compound; space group; system; theory; remark; computed widest DOS gap near the Fermi level EF [eV]; computed highest occupied to lowest unoccupied eigenvalue gap [eV]; measured
strontium pyrophosphate; C2/m, monoclinic; -; DD-r2SCANH; -; 9.010; 9.010; -
Ba2ZrSnO6; I4/mmm, tetragonal; point defect S_O, 1 in 18; DFT-HSE06; -; 4.673; 4.673; undoped BaZr0.5Sn0.5O3 (alloy, Pm-3m): band gap 4.2 eV (UV-vis diffuse reflectance at room temperature)
hexagonal gallium(III) sulfide; -; point defect B_Ga (site 2 of 2), 1 in 12; DFT-HSE06; -; 2.981; 2.981; undoped Ga2S3 (Cc): band gap 3.2 eV
beta-PbO; Pbcm; Ir substituting for Pb, 1 in 16; DD-RSH-CAM; doubtful: the k-points may have missed a band edge, or a crossing of bands; 2.435; 2.435; undoped PbO (massicot (β), Pbcm): band gap 2.8 eV (approximate value)
Ga2SSe2; I41md, tetragonal; neutral point defect V_S, 30-atom cell; DFT-HSE06; -; 0.946; 0.946; -
Sn3SiO8; Immm; Sb substituting for Sn (site 1 of 2), 1 in 9; DFT-HSE06; -; 2.556; 0.000; -